Ti2FeRu [Fm-3m] by r2SCAN -> free-carrier plasma frequency 3.84 eV, root mean square (RMS) electron velocity on the Fermi surface 5.98 ×10⁵ m/s, ρ·λ 21.1 ×10⁻¹⁶ Ω m²
Ba8InAl2 [Immm] by r2SCAN -> saturation magnetisation μ_0M_s 0.027 T, spin polarization at EF 26 %
Mg2NiBr6 [C2/m] by r2SCAN+U+rVV10 -> energy above the hull (EAH) 7 meV per atom, mass per unit volume 4.23 g/cc
V4GaC2S [P-6m2] by r2SCAN -> free-carrier plasma frequency 3.73 eV, root mean square (RMS) electron velocity on the Fermi surface 2.97 ×10⁵ m/s, ρ·λ 12.1 ×10⁻¹⁶ Ω m², lowest Drude plasma frequency 1.78 eV, maximum plasma frequency 4.40 eV, product of resistivity and electron mean free path along the most favourable axis 8.97 ×10⁻¹⁶ Ω m²
SrHfO3 [R-3c], V substituting for Hf, 1 in 6 by B3PW91 (remark: doubtful) -> calculated largest energy gap near the Fermi level 2.686 eV [experimental value: undoped SrHfO3 (cubic perovskite, Pm-3m): band gap = 6.1 eV]
PbSc2Se4 [Pnma] by r2SCAN+rVV10 -> average QTAIM atomic volume of Pb 24.1 Å3, average QTAIM atomic volume of Sc 10.8 Å3, average QTAIM atomic volume of Se 31.2 Å3
MnFe2Co [R-3m] by PBEsol (remark: doubtful) -> bulk modulus K 224 GPa
ScNi2(110) [Fd-3m] contact on AgCl(110) [Fm-3m] by r2SCAN+rVV10 with HSE06 band edges (remark: this method failed a lab check: a barrier's change between two metals on one substrate) -> ΦBn 0.122 eV, ΦBp 2.24 eV
Mg4Au3Zn [P4/mmm] by r2SCAN -> volume per atom 17.4 Å3/atom
Rb2DyHoTe4 [P2/m] by r2SCAN+rVV10 -> DOS effective mass md* of the conduction band 1.2 m0, effective density of states in the conduction band at 300 K 3.5e+19 per cm³, CB1–CB2 separation 0.00 eV, hole mass 0.51 m0, density of states effective mass of holes 1.0 m0, 300 K effective density of valence-band states NV 2.7e+19 per cm³
BaZn2Al6 [P4/mmm] by r2SCAN -> average partial charge on barium by Bader partitioning 1.16 e, average partial charge on zinc by Bader partitioning -0.72 e, average partial charge on aluminum by Bader partitioning 0.05 e
EuNi5 [P6/mmm] by r2SCAN -> slope of ln(magnetic moment) vs. ln(volume) 0.35, bulk modulus of elasticity 141 GPa
Co3Pd5 [Cmmm] by r2SCAN -> net magnetization 0.96 μB/atom
Sc2Se2S [C2/m] by r2SCAN -> zz component of the S electric-field-gradient tensor in its principal axis system -1.38 ×10²¹ V/m², S quadrupolar asymmetry parameter ηQ 0.34, S NQCC (absolute value) 2.32 MHz, highest pure quadrupole resonance frequency of sulfur 1.18 MHz
TiRu2O6 [P21/c], double counting: following, bands: r2scan, kelvin: 600 by r2SCAN+DMFT at 600 K, paramagnetic, with an assumed rate for phonons -> DMFT resistivity at 600 K 201 μΩ-cm
Ba6TeSe4 [Cmcm] by r2SCAN+rVV10 -> energy above the hull (EAH) 46 meV per atom, cohesive energy Ec 4.50 eV per atom, mass per unit volume 4.93 g/cc, ΔHf (incl. SOC) -2.079 eV per atom
SiO2/Si(110):N_Si, interface site, abrupt model, 1.59×10¹⁴ atoms/cm² by r2SCAN (remark: another sort of site lies lower; energies inside the oxide are probably several eV too high; an idealized interface; this method failed its lab check) -> energy change on moving the impurity from the main interface site to the O site in the bulk of SiO2 1.51 eV
DyRu2Si2 [I4/mmm] by r2SCAN -> modulus of elasticity in shear 87.3 GPa, E-modulus 222 GPa, Poisson's ratio 0.27, mass per unit volume 8.49 g/cc, bulk modulus of elasticity 162 GPa, universal anisotropy index A^U 0.22
lanthanum titanium oxynitride [I212121], positive charge carriers (holes) by HSE06 + SOC -> thermopower at 600 K for a doping level of 1e+18 cm⁻³ 677 μV/K, thermopower at 600 K for a doping level of 1e+19 cm⁻³ 479 μV/K, thermopower at 600 K for a doping level of 1e+20 cm⁻³ 281 μV/K, thermopower at 600 K for a doping level of 1e+21 cm⁻³ 96 μV/K
Sc2CrVO6 [R3] by r2SCAN+U -> root mean square atomic displacement (O, ∥ c, 298 K) 0.074 Å, root-mean-square displacement of oxygen perpendicular to the c axis at 298 K 0.069 Å
Rh2As [Fm-3m], neutral Rh vacancy, Rh-rich by r2SCAN -> defect formation energy without geometry optimisation 1.31 eV, change in total magnetic moment 0.0 μ_B
K4Er3ScO8 [R-3m], potassium on the erbium site (KEr) by r2SCAN with HSE06 band edges (remark: further charges may be stable; 4f levels left out) -> (-/2-) double acceptor level above the valence band 1.72 eV, (-/2-) double acceptor level below the conduction band 3.78 eV
Na2AgPbCl8 [P-1] by r2SCAN+rVV10 -> effective electron mass at 2° to the [1−10] direction 14 m0, electron m* at 18° relative to the a–b plane normal 35 m0
IrCoZn6 [Pmm2], gallium replacing zinc (GaZn) (site 1 of 4), site fraction 1/24 by vdW-DF-cx -> density of states within about 0.4 eV of the Fermi energy 0.433 states/eV per atom
GaAlP2 [R3m] by r2SCAN -> a-axis lattice constant 3.862 Å, lattice parameter c 18.92 Å, mass per unit volume 3.234 g/cc, mean distance to the closest neighbouring atom 2.365 Å, minimum pair distance r_min around Ga sites 2.366 Å
C4H4S2 [P21] by rVV10 (remark: doubtful) -> me* 4.34 m0
Sr2HfO4 [P42/ncm], at 300 K by r2SCAN -> phonon frequency below which 50% of the heat is carried 58 cm-1, phonon frequency below which 90% of the heat is carried 316 cm-1
YRu3Ga2 [P6/mmm] by r2SCAN -> heat of formation -0.36 eV per atom
AcSbS3 [I4/mcm] by r2SCAN+rVV10 -> mass per unit volume 5.72 g/cc, formation energy with respect to competing phases 162 meV per atom, cohesive energy Ec 4.45 eV per atom, total density of states (TDOS) at EF 0.01 per eV per atom
tetragonal beta-bismuth oxide, lithium interstitial defect (Li_i) by r2SCAN with HSE06 band edges -> (+/0) donor level above the valence band 2.67 eV, (+/0) donor level below the conduction band 0.00 eV
Y2O3 [R-3c] by HSEsol -> volume per atom 14.1 Å3/atom [experimental value: Y2O3 (Ia-3): volume = 14.87 Å³/atom (diffraction)]
ordered Cd0.25Zn0.75Se0.25Te0.75 [R3m], bismuth replacing tellurium (BiTe) (site 3 of 3), site fraction 1/12 by LDA (remark: doubtful: the moment doesn't fit the electron count, so bands are partly filled on this k-mesh) -> M_tot per cell 0.545 μ_B, highest spin moment of any atom 0.232 μ_B